Calculated properties

hybrid DFT (HSE06) predicts that C$_8$H$_6$F$_3$IO$_6$S in P-1, No. 2 has a calculated energy band gap of 4.33 eV.
hybrid DFT (HSE06) gives Sn$_3$Ba$_4$Ge$_9$ in Cm, No. 8 (+1.6% uniaxial strain along [001]) a calculated energy band gap of 0.00 eV.
hybrid DFT (HSE06) gives NpCsSeF$_2$ in Cmcm, No. 63 a calculated energy band gap of 0.00 eV.
DFT (r2SCAN) predicts that Pt$_7$MnN$_{16}$ in R-3, No. 148 has a calculated energy band gap of 0.82 eV.
DD-RSH-CAM gives half-Heusler ZnLiP (-3% biaxial strain in the (111) plane, other dimensions held) a calculated energy band gap of 1.77 eV. Experiment gives unstrained ZnLiP (F-43m) a band gap of 2.04 eV (direct).
DFT (r2SCAN) predicts that K$_2$Hg$_3$V$_2$O$_{10}$H$_2$ in C2/m, No. 12 has a calculated energy band gap of 2.47 eV.
hybrid DFT (HSE06) gives MgK$_2$Br$_3$F in Immm, No. 71 a calculated energy band gap of 5.34 eV.
HSEsol predicts that GeSe in P-1, No. 2 has a calculated energy band gap of 0.00 eV. When GeSe (Pnma) is measured, the band gap is 1.0 eV (single crystal, optical absorption).
hybrid DFT (HSE06) gives SnBi$_2$K$_2$S$_6$ in C2/m, No. 12 a calculated energy band gap of 1.97 eV.
hybrid DFT (HSE06) predicts that SnPdEu in Pnma, No. 62 has a calculated energy band gap of 0.00 eV.
HSE12s+SOC gives In$_2$Cu$_2$Co$_2$TiZr in P-4m2, No. 115 (-0.8% biaxial strain in the (110) plane) a calculated energy band gap of 0.00 eV.
HSE06+D3(BJ) predicts that Nb$_2$Ti$_2$SeS in Imma, No. 74 (+1.12% shear strain between [010] and [001]) has a calculated energy band gap of 0.00 eV.